DFT results

## BiOI monolayer/In(001)
r²SCAN+rVV10 results
work per unit area to rigidly separate the interface: 0.315 J m-2
interface distance d: 3.51 Å
contact work function: 3.94 eV
vacuum level (VL) shift due to the added sheet: 0.381 eV

## monolayer PtTe2 on Ti2CCl2
r²SCAN+rVV10 results
work per unit area to rigidly separate the interface: 0.228 J m-2
interface distance d: 3.59 Å
contact work function: 4.79 eV
vacuum level (VL) shift due to the added sheet: 0.0343 eV

## MgAu5Zn2 in Fmm2
r2SCAN meta-GGA results
theoretical band gap in the presence of spin-orbit coupling: 0.00 eV

## La2NHCl2 in Ibam
HSE06 hybrid DFT results
theoretical energy band gap: 4.1 eV

## alpha-GeTe in R3m
r2SCAN meta-GGA results
density: 5.95 g/cm^3
E_compound − E_competing phases: 35 meV atom⁻¹
cohesive energy (E_coh): 3.10 eV per atom
observed: density = 6.14 g/cm³, cohesive energy = 589 kJ/mol (heats of formation)

## BaBiO(AsO4) in P-1, No. 2, hole-type charge carriers
r²SCAN + SOC results
Seebeck coefficient (1e+18 cm⁻³ doping, 300 K): 639 μV K⁻¹
Seebeck coefficient (1e+19 cm⁻³ doping, 300 K): 442 μV K⁻¹
Seebeck coefficient (1e+20 cm⁻³ doping, 300 K): 249 μV K⁻¹
Seebeck coefficient (1e+21 cm⁻³ doping, 300 K): 92 μV K⁻¹

## PbSe2 in I4/mcm, No. 140, under 1.5 GPa
MACE-MPA-0 (machine-learned potential) results
remark: without LO-TO splitting
highest-frequency Γ mode without LO–TO splitting: 210 cm-1

## orthorhombic SnSe in Pnma, No. 62, 2D slab, layer count 1
HSE06 hybrid DFT results
theoretical energy band gap: 1.6 eV
observed: SnSe (alpha phase, Pnma): band gap = 1.4 eV (few layers, film, 6 layers, 4.2 K, scanning tunneling spectroscopy)

## C17H18O3 in P-1
r²SCAN+rVV10 results
mean Bader atomic volume of carbon: 9.7 Å3
mean Bader atomic volume of hydrogen: 6.4 Å3
mean Bader atomic volume of oxygen: 16.5 Å3

## Al3PAsSb in C222, -3% uniaxial strain along [010], other dimensions held
r2SCAN meta-GGA results
mean nearest-neighbour distance: 2.433 Å
minimum first-shell distance around Sb: 2.586 Å
maximum distance from Sb to its first-shell neighbors: 2.597 Å

## Hf2CoAl8 in P4/mmm, No. 123
r2SCAN meta-GGA results
density of states at the Fermi level: 0.29 per eV per atom

## Ga(010) on a BeO(11−20) substrate
r²SCAN+rVV10 results
remark: this method failed a lab check: a work of adhesion's change between two substrates
work of separation: 0.36 J m-2
work of adhesion (capped at twice the metal surface energy): 0.36 J m-2
contact angle: 137 degrees